DFT results

compound & space group & system & method & remark & result & experiment \\
\hline
GeTeSe & P1 & - & r²SCAN+rVV10 & without LO-TO splitting & highest-frequency Γ mode without LO–TO splitting 293 cm⁻¹ & - \\
tetragonal Ni2RhCu & I4/mmm, No. 139 & - & r²SCAN with spin–orbit coupling & - & μ₀M_spin 0.57 T & - \\
Hf2Te (001)/cubic ZrO2 (110) & - & - & r²SCAN+rVV10 & - & smallest cross-interface atomic separation 1.98 Å; interface dipole 1.69 eV & - \\
Cd5S3Se2 & I-4m2 & +2% uniaxial strain along [001], other dimensions held & DD-RSH-CAM & - & theoretical band gap E_g 2.08 eV & - \\
calcite-type VBO3 & R-3c & - & optB88-vdW & - & length of lattice vector a 4.632 Å; c 14.539 Å & a = 4.573, c = 14.32 Å (diffraction) \\
SrAgF4 & I4/mcm & - & r2SCAN meta-GGA & - & per cent change in a-axis length for a unit-cell volume change of 1 per cent 0.39; percent c-axis strain at 1% volumetric strain 0.22 & - \\
cubic NbCrMnAl & F-43m, No. 216 & - & r2SCAN meta-GGA & - & average Bader volume of Nb 15.3 Å³; average Bader volume of Cr 14.1 Å³; average Bader volume of Mn 15.9 Å³; average Bader volume of Al 10.3 Å³ & - \\
triclinic Ir2Cu2Zn5 & P-1, No. 2 & - & r2SCAN meta-GGA & - & partial DOS of Ir 5d states at E_F per eV and Ir atom 0.38; partial DOS of Cu 3d states at E_F per eV and Cu atom 0.085; partial DOS of Zn 3d states at E_F per eV and Zn atom 0.010 & - \\